DFT results

r2SCANh predicts that Ca23HgSb8(BO3)8 in P1 has a total magnetic moment per atom of 0.00 Bohr magnetons per atom. r2SCAN meta-GGA gives NiTeS2 in R-3m an occupation n_3d per Ni atom of 8.5, a Ni 3d-band center vs. E_F (occupied states) of -2.71 eV, an occupation n_5s per Te atom of 2.0, a Te 5s-band center vs. E_F (occupied states) of -11.21 eV, an occupation n_5p per Te atom of 3.7 and a Te 5p-band center vs. E_F (occupied states) of -3.27 eV. r2SCAN meta-GGA gives Sr3Ga3Ge2 in Cmcm a spectral reflectance R(λ) at 450 nm of 48 %, a spectral reflectance R(λ) at 550 nm of 47 %, a spectral reflectance R(λ) at 633 nm of 48 % and a spectral reflectance R(λ) at 650 nm of 47 %. r2SCAN meta-GGA gives InAl3(BO3)4 in R32 (T = 300 K) an intragranular κ_lat along the a axis (grain size 100 nm) of 6.5 W/(m K), a lattice thermal conductivity along the b axis within a single 100 nm grain of 6.5 W/(m K) and an intragrain lattice thermal conductivity along c for a grain size of 100 nm of 7.4 W/(m K). r2SCAN+U predicts that NiPtCrO6 in P-31c has a mean Bader atomic volume of nickel of 8.6 Å³, a mean Bader atomic volume of platinum of 11.6 Å³, a mean Bader atomic volume of chromium of 6.6 Å³ and a mean Bader atomic volume of oxygen of 10.7 Å³. r2SCAN meta-GGA predicts that CaLu2O4 in Fd-3m (remark: doubtful) has a reciprocal of the direction-averaged inverse hole effective mass of 1.801 m_e. r2SCAN+rVV10 gives BaSr2CaSe4 in P2/m an electron effective mass at 2° from [10−1] of 0.44 m_e and an effective electron mass m*_e (⊥ to that direction) of 0.41 m_e. r2SCAN+U gives AlWO4 in C2/m a formation enthalpy of -2.67 eV/atom. r2SCAN meta-GGA gives Mg2Si in P4/nmm an interband part of Im ε(ω) at a photon energy of 0.5 eV of 3.7, an interband part of Im ε(ω) at a photon energy of 0.75 eV of 2.0, an interband part of Im ε(ω) at a photon energy of 1 eV of 1.0, an interband part of Im ε(ω) at a photon energy of 1.25 eV of 1.8, an interband part of Im ε(ω) at a photon energy of 1.5 eV of 5.7 and an interband part of Im ε(ω) at a photon energy of 2 eV of 22. r2SCAN meta-GGA gives CsRh(SeO4)2 in P-3 a mean Bader atomic volume of cesium of 36.8 Å³, a mean Bader atomic volume of rhodium of 11.6 Å³, a mean Bader atomic volume of selenium of 8.6 Å³ and a mean Bader atomic volume of oxygen of 15.3 Å³. HSE06 hybrid DFT predicts that cadmium at the lithium position in α-lithium oxide (Cd doping level: 3.85%) (remark: doubtful: the cells may differ in a second way, such as a distortion that only some of them made, so their differences needn't come from the stated change) has a computed largest energy gap near the Fermi level of 3.103 eV and a computed E_LUMO − E_HOMO of 1.000 eV. In the lab, undoped Li2O (Fm-3m) shows an optical gap of 6.6 eV (optical absorption). r2SCAN meta-GGA gives AgPdF6 in P-1 a C44 of 26.0 GPa, a C55 of 20.8 GPa, a C66 of 14.9 GPa, a C14 of 11.1 GPa, a C15 of -7.5 GPa and a C16 of 1.3 GPa.